NdHg5As2 in P4/nmm, no spin by r2SCAN -> volume per atom 24.9 Å3/atom
Pd$_{3}$Cd in #139 by r2SCAN -> volume per atom 15.9 Å3/atom
Sm$_{2}$Bi$_{4}$O$_{9}$ in #72 by r2SCAN -> volume per atom 17.4 Å3/atom
NaMoOCl$_{5}$ in #1 by r²SCAN+rVV10 -> volume per atom 24.4 Å3/atom
ThRhZn in #62 by r2SCAN -> volume per atom 20.1 Å3/atom
Li8Tc in R-3 by r2SCAN -> volume per atom 18.1 Å3/atom
Ac4NiMn3O12 in R-3 by r²SCAN+U -> volume per atom 12.4 Å3/atom
zinc-blende AlP in F-43m, at 0.5 GPa by PET-MAD-S 1.6 (machine-learned potential) -> volume per atom 20.4 Å3/atom
ZrSiO$_{4}$ in #166, at a pressure of 4 GPa by PBE -> volume per atom 22.0 Å3/atom; vs experiment: ZrSiO4 (I41/amd) at ambient pressure: volume 10.90 Å³/atom (diffraction)
Al in Fm-3m by RPBE -> volume per atom 16.4 Å3/atom; vs experiment: volume 16.41 Å³/atom (diffraction)
Li$_{2}$Cd$_{3}$PbBi$_{4}$ in #123 by r2SCAN -> volume per atom 26.6 Å3/atom
Ni3N in R-3c by r2SCAN -> volume per atom 9.7 Å3/atom
CdSiTe3 in C2/m by r²SCAN+rVV10 -> volume per atom 34.3 Å3/atom
double perovskite NiMnIn$_{2}$O$_{6}$ by r²SCAN+U -> volume per atom 10.4 Å3/atom
antiperovskite K$_{3}$OI by PET-OMAD-S (machine-learned potential) -> volume per atom 29.1 Å3/atom; vs experiment: volume 29.49 Å³/atom (diffraction)
Zr$_{5}$Sn$_{13}$O$_{36}$ in #2 by r2SCAN -> volume per atom 12.1 Å3/atom
delafossite AgInO2 in R-3m, +2.4% biaxial strain in the (0001) plane by PBEsol -> volume per atom 15.2 Å3/atom; vs experiment: unstrained AgInO2 (R-3m): volume 14.63 Å³/atom (diffraction)
Li$_{2}$CuSn in #216 by r2SCAN -> volume per atom 15.4 Å3/atom; vs experiment: volume 15.49 Å³/atom (diffraction)
Sn$_{2}$P$_{2}$Se$_{6}$ in #7 by r²SCAN+rVV10 -> volume per atom 26.2 Å3/atom; vs experiment: Sn2P2Se6 (P21/c): volume 25.23 Å³/atom (diffraction)
AuPH$_{2}$ in #76 by r²SCAN+rVV10 -> volume per atom 15.3 Å3/atom
In$_{2}$GaAlSb$_{4}$ in #111 by PET-OMAD-S (machine-learned potential) -> volume per atom 31.6 Å3/atom
CuI in #12 by HSE06+D3 -> volume per atom 25.0 Å3/atom; vs experiment: CuI (F-43m): volume 29.08 Å³/atom (diffraction)
TiVSi in Pnma by r2SCAN -> volume per atom 14.3 Å3/atom
Li$_{4}$Fe$_{3}$AlO$_{8}$ in #166 by r²SCAN+U -> volume per atom 8.9 Å3/atom